Calculated properties

With r2SCAN, we obtain for NiPd2Ag (space group P4/mmm) a maximum ρλ over the transport axes of 19.5 ×10⁻¹⁶ Ω m².
With r2SCAN+rVV10, we obtain for Pnma CaSc2O4(001) on P-4m2 InGaSb2(112) [zincblende (110)] a work of separation of 0.64 J/m^2, a d_min (film–substrate) of 2.21 angstrom and an interfacial dipole shift of -0.72 eV.
With HSE03, we obtain for In₄Ni₄BiSb₃ (space group No. 215) a lowest optical phonon frequency at Γ (imaginary shown as negative) of 58.28 cm⁻¹.
Calculations on K₂PdICl₃ (space group No. 38) with r2SCAN+rVV10 yield an electron DOS effective mass of 1.1 m_0, a conduction band effective density of states N_c at 300 K of 3e+19 cm^-3, an energy difference between the first and second conduction bands of 4.11 eV, an effective mass (holes) of 1.5 m_0, a hole DOS mass m_dh of 6.3 m_0 and a VB effective density of states at 300 K of 4e+20 cm^-3.
With r2SCAN, we obtain for Cs₂Tl₂PtO₆ (space group No. 12) an electron DOS effective mass of 0.65 m_0, a conduction band effective density of states N_c at 300 K of 1.3e+19 cm^-3, an energy difference between the first and second conduction bands of 1.62 eV, an effective mass (holes) of 2.7 m_0, a hole DOS mass m_dh of 6.0 m_0 and a VB effective density of states at 300 K of 3.7e+20 cm^-3.
Calculations on Ba5Ta4O15 (space group P-3m1) with r2SCAN yield a highest polar LO phonon frequency of 867 cm⁻¹.
With r2SCAN, we obtain for Zr2N2S (space group P63/mmc) (at 300 K) a 100 × F_cubic/F_harmonic at classical thermal displacements of 13, a four-phonon share of heat-carrying phonon scattering in per cent of 3 and a percentage contribution of tunneling to thermal conductivity of 1.
Calculations on an AlAs(110)/CuAlSe₂(110) junction with r2SCAN+rVV10 (remark: this method missed its lab check) yield a CBO (AlAs − CuAlSe₂) of -0.03 eV.
With r2SCAN, we obtain for LaNiIn₅ (space group No. 123) an elastic tensor component C11 of 117 GPa, an elastic tensor component C12 of 40.3 GPa, an elastic tensor component C13 of 40.6 GPa, an elastic tensor component C33 of 117 GPa, an elastic tensor component C44 of 21.3 GPa and an elastic tensor component C66 of 42.9 GPa.
Calculations on BaPH (space group R3m) with PBEsol yield a bulk elastic modulus of 36 GPa.
Calculations on Rb₂AgHgCl₆ (space group No. 14) with r2SCAN+rVV10 yield an electric field gradient V_zz at Rb of -1.77 ×10²¹ V/m², a quadrupole asymmetry parameter for rubidium of 0.79, a size of the Rb NMR quadrupolar coupling C_Q of 5.70 MHz and a highest nuclear quadrupole resonance frequency of rubidium of 3.13 MHz.
With PBE, we obtain for cubic CsSnCl3 (space group Pm-3m) a cell length a of 5.631 angstrom. Experimentally, CsSnCl3 (Pm-3m) has a = 5.589 Å (powder XRD).
Calculations on Mg₂CoGa₈ (space group No. 123) with r2SCAN yield an unscreened free-carrier plasma energy ħω_p of 6.30 eV, a lowest unscreened intraband plasma energy over electric-field directions of 5.36 eV, a lowest plasmon energy of 14.16 eV, a −ε_1/ε_2 at 633 nm of 0.58, an α_s (opaque sample) of 23 % and a T_vis of a 10 nm film of 10 %.
Calculations on Sr₃Pd₂₀P₆ (space group No. 225) with r2SCAN yield a Sr 4d projected DOS at the Fermi level (states/eV per Sr atom) of 0.27, a Pd 4d projected DOS at the Fermi level (states/eV per Pd atom) of 0.23 and a P 3p projected DOS at the Fermi level (states/eV per P atom) of 0.35.
With HSE06, we obtain for an interstitial hydrogen atom in SrBe₂N₂ (space group No. 140) a (+/−) CTL above the VBM of 2.22 eV and a (+/−) CTL below the CBM of 0.84 eV.
With r2SCAN, we obtain for SmTiGe (space group P4/nmm) a Sm site magnetic moment without 4f moments of 0.18 μ_B, a Ti site magnetic moment without 4f moments of 0.74 μ_B and a Ge site magnetic moment without 4f moments of -0.05 μ_B.
With r2SCAN+rVV10, we obtain for C₁₁H₇ClFN₃O (space group No. 9) an electron effective mass along the b axis of 3.9 m_0, an effective electron mass at 8° to the [101̄] direction of 17 m_0 and an effective electron mass at 5° to the [101] direction of 29 m_0.
Calculations on SrCo₂(PO₄)₂·2H₂O (space group No. 12) with r2SCAN+U yield a 3d orbital population per Co atom (occupied states) of 7.2, an occupied Co 3d band center relative to the valence band maximum of -2.47 eV, a 1s orbital population per H atom (occupied states) of 0.4, an occupied H 1s band center relative to the valence band maximum of -8.56 eV, a 3p orbital population per P atom (occupied states) of 1.0 and an occupied P 3p band center relative to the valence band maximum of -5.61 eV.
Calculations on NiCO3 (space group R-3c) with HSE06 yield an ε_∞ of 3.36, a real part of the refractive index of 1.83, a n_max − n_min of 0.232, a R (below E_g) of 0.087 and an electronic polarisability of 4.74 Å³ per formula unit. Experiment gives NiCO3 (R-3c) a refractive index of 1.721 (calcite type, at 589 nm, along c).
With r2SCAN, we obtain for Sr₂AuIn (space group No. 123) a density of states at the Fermi energy of 0.66 per eV per atom.
Calculations on n-type conduction in Rb₂GeSi₃O₉ (space group No. 176) with HSE06+SOC yield a 600 K Seebeck coefficient when doped to 1e+18 carriers per cubic centimeter of -477 uV/K, a 600 K Seebeck coefficient when doped to 1e+19 carriers per cubic centimeter of -282 uV/K and a 600 K Seebeck coefficient when doped to 1e+20 carriers per cubic centimeter of -112 uV/K.
Calculations on C₁₀H₁₂AgF₃N₂O₂ (space group No. 2) with r2SCAN+rVV10 shifted to the HSE06 gap yield a refractive index n for 589 nm light polarised nearly perpendicular to (010) of 1.66, a n(589 nm) at 7° from c of 1.74 and a n (λ = 589 nm, E at 22° to a) of 1.76.
Calculations on NiZn8Ga2 (space group C2/m) with r2SCAN yield a formation enthalpy of -0.01 eV/atom.
Calculations on half-Heusler VRuSb (space group F-43m) with r2SCAN yield a NLO coefficient d_powder of 45.0 pm/V, a maximum SHG coefficient d for parallel pump and harmonic polarizations of 61.5 pm/V, a real part of the refractive index of 5.169 and a Miller coefficient of 0.003 pm/V.